{"compound": "Ag2ScCa2", "space_group": "P4/mbm, no. 127", "method": "r2SCAN meta-GGA", "average volume per atom [Å^3/atom]": 26}
{"compound": "TlZnCl3", "space_group": "C2/m", "method": "DFT (PBEsol)", "average volume per atom [Å^3/atom]": 27}
{"compound": "CuPtIrMg3Y3", "space_group": "P-6, no. 174", "method": "r2SCAN meta-GGA", "average volume per atom [Å^3/atom]": 21}
{"compound": "Cr2Cs2O7", "space_group": "P-1, no. 2", "method": "r2SCAN meta-GGA", "average volume per atom [Å^3/atom]": 20}
{"compound": "NaKSe", "space_group": "R-3m", "expt.": "NaKSe (Pnma): volume = 28.00 Å³/atom (diffraction)", "method": "PBEsol+D3", "average volume per atom [Å^3/atom]": 32}
{"compound": "Rh7Te", "space_group": "Fm-3m, no. 225", "method": "r2SCAN meta-GGA", "average volume per atom [Å^3/atom]": 14}
{"compound": "Rb2Cd17", "space_group": "R-3m", "method": "r2SCAN meta-GGA", "average volume per atom [Å^3/atom]": 25}
{"compound": "orthorhombic iron ditelluride", "expt.": "volume = 21.44 Å³/atom (diffraction)", "method": "vdW-DF3-opt2", "average volume per atom [Å^3/atom]": 21}
{"compound": "chalcopyrite copper gallium diselenide", "expt.": "volume = 21.76 Å³/atom (293 K, diffraction)", "method": "r2SCAN meta-GGA", "average volume per atom [Å^3/atom]": 22}
{"compound": "ZnCo2Si", "space_group": "P4/mmm, no. 123", "method": "r2SCAN meta-GGA", "average volume per atom [Å^3/atom]": 11}
{"compound": "anatase (titanium dioxide)", "expt.": "volume = 11.36 Å³/atom (diffraction)", "method": "r2SCAN meta-GGA", "average volume per atom [Å^3/atom]": 11}
{"compound": "LiFeRhSi3", "space_group": "P-3m1", "method": "r2SCAN meta-GGA", "average volume per atom [Å^3/atom]": 12}
{"compound": "SnAs2S6", "space_group": "R3, no. 146", "method": "r2SCAN+rVV10", "average volume per atom [Å^3/atom]": 24}
{"compound": "HfAgRbS3", "space_group": "P21/m, no. 11", "method": "r2SCAN meta-GGA", "average volume per atom [Å^3/atom]": 25}
{"compound": "Zn2PbSiN4", "space_group": "Pmn21, no. 31", "method": "r2SCAN meta-GGA", "average volume per atom [Å^3/atom]": 12}
{"compound": "Al6AsN5", "space_group": "P31m, no. 157", "method": "r2SCAN meta-GGA", "average volume per atom [Å^3/atom]": 12}